First-principles data

compound; space group; case; lab value; functional; remark; result
A15 trivanadium silicide; -; -; -; r²SCAN; -; electronic density of states near the Fermi level (within about 0.2 eV) 1.437 states/eV per atom
monoclinic Cs4Mo3Re2O18; No. 15; -; -; r²SCAN; without LO-TO splitting; maximum zone-center phonon frequency (no LO-TO splitting) 1000 cm⁻¹
tetragonal TiIrAl; No. 107; -; -; GGA-PBEsol; -; K0 177 GPa
ErBeSi; P63/mmc; -; -; r²SCAN; -; "mass density 6.68 g/cm3; decomposition energy ΔEd (compound minus competing phases) -56 meV/atom; total density of states (TDOS) at EF 0.38 per eV per atom"
monoclinic CdNiCl4; No. 12; two-dimensional (2D) nanosheet, 2 layers; -; LDA; -; cleavage energy Ecl 0.2 J m⁻²
In6Te2Se3S; Cm; sheet, 1 layer; -; PBE+D3(BJ); -; cleavage energy Ecl 0.3 J m⁻²
orthorhombic AgFeSe2; No. 33; -; -; r2SCAN+rVV10; -; "electron density-of-states effective mass 6.58 mₑ; m*e along the lightest axis 2.49 mₑ; largest principal value of the conduction-band effective mass tensor 7.37 mₑ; vertical energy gap from the conduction band edge to the next band up 0.02 eV; m*_DOS,h 0.61 mₑ; mh* along the lightest direction 0.41 mₑ"
rhombohedral ordered Ga0.5Al0.5N; No. 160; -; -; GGA-PBEsol; -; "harmonic mean of the directional hole effective masses 0.503 mₑ; VRH shear modulus G 111.5 GPa; VRH-averaged elastic modulus E 281.0 GPa; C11 381.4 GPa; C12 119.1 GPa"
Zn4Se3O; P-43m; -; -; revPBE+D3(BJ); -; mixing enthalpy with respect to F-43m ZnSe and F-43m ZnO 98.53 meV/atom
NaBiF4; P4/mmm; -; -; GGA-PBE; -; total (electronic + ionic) dielectric constant 46
tetragonal Ga2ScInN4; No. 99; -; -; GGA-PBEsol; -; cell volume per atom 11 Å³ per atom
hexagonal BaRh3In2; No. 183; no spin; -; r²SCAN; -; "mass density 8.87 g/cm3; cohesive energy per atom 4.30 eV/atom; total density of states (TDOS) at EF 0.493 per eV per atom"
alpha-ThSi2-type lanthanum disilicide; No. 141; -; -; GGA-PBEsol; -; ρ × λ parallel to the c axis 11.73 10⁻¹⁶ Ω m²
graphite (carbon); No. 194; two-dimensional (2D) nanosheet, 1 layer; -; LDA; -; cleavage energy Ecl 0.2 J m⁻²
orthorhombic Na3H(OH)2; No. 44; -; -; r²SCAN; -; "mass density 1.98 g/cm3; cohesive energy per atom 3.10 eV/atom"
PbLuCuS3; Cmcm; -; -; r²SCAN; -; ion-clamped dielectric constant 9.03
double perovskite Ba2YBiO6; Fm-3m; -; volume = 15.73 Å³/atom (diffraction); r²SCAN; -; cell volume per atom 16 Å³ per atom
tetragonal Ta3Ru2Ga; No. 123; -; -; MACE-MPA-0 (machine-learned potential); without LO-TO splitting; maximum zone-center phonon frequency (no LO-TO splitting) 178 cm⁻¹
hexagonal RbSb4O6Cl; No. 191; -; -; r2SCAN, of the electrons alone, at long wavelengths; -; "birefringence δ 0.289; optical refractive index 1.888"
Tl2O (thallous oxide); -; two-dimensional (2D) nanosheet, two layers, turned 180°, Tl over a deeper Tl; -; r²SCAN; -; adhesion energy between the two layers 0.129 J m⁻²
monoclinic In5GaSb2As4; No. 6; -; -; GGA-PBE; -; E_form -0.2 eV/atom
hexagonal CrIr2Zn; No. 194; -; -; r²SCAN; -; "shear modulus 109 GPa; E-modulus 281 GPa"
ZnP2O6; C2; -; ZnP2O6 (C2/c): volume = 11.31 Å³/atom (diffraction); r²SCAN; -; cell volume per atom 13 Å³ per atom
orthorhombic Rb2AgNbS4; No. 70; -; -; r2SCAN+rVV10; -; calculated minimum direct band gap 2.19 eV